Experimental results

Task: give the experimental result for YSi2 (P6/mmm, Z = 1, diffraction).
Answer: cell volume 53.14 Å³, or 17.71 Å³ per atom

Q: What cell volume has been measured for KBiP2Se6 (P21, 20 atoms per cell, diffraction)?
A: 542.6 Å³, or 27.13 Å³ per atom.